Within DD-RSH-CAM, the point defect H_i in MoO12Y6 (space group R-3) (remark: further charges may be stable) is found to have a ZPL (h⁺ capture at q = 0) of 3.46 eV, a Franck–Condon relaxation energy on hole trapping by the 0 charge state of 1.16 eV, a mean phonon energy ħω for hole capture at q = 0 of 76 meV, a Huang–Rhys factor (lower bound) for hole capture in the 0 charge state of 15.3, a classical barrier height Eb for nonradiative h⁺ capture at q = 0 of 1.13 eV and a PL peak position for radiative hole capture by the 0 charge state of 2.30 eV. LaPPd2Si (space group I4mm) was studied in r²SCAN (remark: metallic, and in good metals electrons carry most of the heat), where its Pugh ratio (K/G) equals 2.13, its longitudinal wave velocity equals 5.25 km s⁻¹, its transverse acoustic velocity equals 2.82 km s⁻¹, its mean sound speed equals 3.15 km s⁻¹, its Debye temperature TD equals 358 K and its minimum phonon thermal conductivity equals 0.88 W m⁻¹ K⁻¹. Within HSE, HfSe3TeV (space group P3m1) (fixed HfTaSe3Te cell) is found to have a magnetic moment per atom of 0.24 μB/atom. Cl5K2Mn (space group I4mm) was studied in r²SCAN+U+rVV10, where its magnetic Curie temperature equals 67 K, its T_ord (mean field) equals 86 K, its paramagnetic Curie–Weiss temperature equals 86 K, its magnon band width equals 22 meV, its quadratic spin-wave dispersion coefficient equals 82 meV Å² and its exchange constant A equals 0.59 pJ/m. When FeTi (CsCl type, Pm-3m) is measured, the Debye temperature is 529 K (Mossbauer lattice temperature from 78-295 K slope, bare Fe atom mass assumed, 57Fe Mossbauer recoil-free fraction). FeTi (space group R-3m) was studied in PET-OMAD-S (machine-learned potential), where its VRH Poisson's ratio equals 0.294, its speed of sound (longitudinal, polycrystalline) equals 6.618 km s⁻¹, its S-wave velocity of the polycrystalline material equals 3.576 km s⁻¹ and its elastic Debye temperature θD equals 513.3 K. Na3PuS6Y2 (space group C2/m) was studied in r²SCAN, where its E_hull equals 1 meV/atom, its cohesive energy equals 4.78 eV/atom, its mass density equals 4.10 g/cm^3 and its formation energy with SOC equals -2.069 eV/atom. Within GGA-PBEsol, Ni2Si3 (space group P6_3/mmc) (remark: without LO-TO splitting) is found to have a highest optical phonon frequency at Γ of 380 cm-1. Within r²SCAN+rVV10, Pnma Ca3SiO(100) on C2/c Y2SiO5(20-1) is found to have a work of separation per unit area of 1.13 J/m2, a shortest film–substrate distance of 2.28 angstrom and an interfacial dipole of 0.30 eV. In the lab, Ca3WO6 (P21/c) shows a formation enthalpy of -2930 kJ/mol (298 K, thermochemical tables). Within revPBE+D3, double perovskite tricalcium tungstate is found to have an E_f of -2.83 eV/atom. La2OsFeSi4 (space group Amm2) was studied in GGA-PBEsol, where its average DOS within approximately ±0.2 eV of the Fermi level equals 0.622 states/eV per atom. wurtzite-stannite copper zinc silicon sulfide was studied in r²SCAN, where its maximum phonon frequency equals 542 cm-1, its frequency of the uppermost LO branch as q → 0 equals 540 cm-1, its mean phonon frequency equals 239 cm-1, its Debye temperature from the mean phonon frequency equals 458 K, its widest phononic band gap equals 94 cm-1 and its phonon zero-point energy EZP equals 44.4 meV/atom. AuHfTi (space group P-3m1) was studied in r²SCAN, where its calculated E_gap equals 0.00 eV.